Experimental results

## B2Mo (P6/mmm, 3 atoms per cell, diffraction)
Experimental results
unit cell volume: 24.43 Å³

## Li (Im-3m, 2 atoms per cell, 298 K)
Experimental results
unit cell volume: 43.24 Å³

## PdGeF6 (LiSbF6 type, R-3, hexagonal axes, Z = 3)
Experimental results
unit cell volume: 308.4 Å³

## Ba2MgUO6 (Fm-3m, Z = 4, experimental value quoted from Galasso)
Experimental results
unit cell volume: 588.7 Å³

## Ba3Rh(CN)3 (P63/m, Z = 2, 293 K, synchrotron powder diffraction)
Experimental results
unit cell volume: 429.4 Å³

## Ce(CO3)F (bastnaesite, P-62c, 36 atoms per cell)
Experimental results
unit cell volume: 427 Å³

## Cs2NaGaF6 (12L elpasolite, Cs2NaCrF6 type, R-3m, hexagonal axes, Z = 6)
Experimental results
unit cell volume: 1012 Å³

## LaIrSi3 (BaNiSn3-type tetragonal, I4mm, 10 atoms per cell, 300 K, powder neutron diffraction)
Experimental results
unit cell volume: 179.9 Å³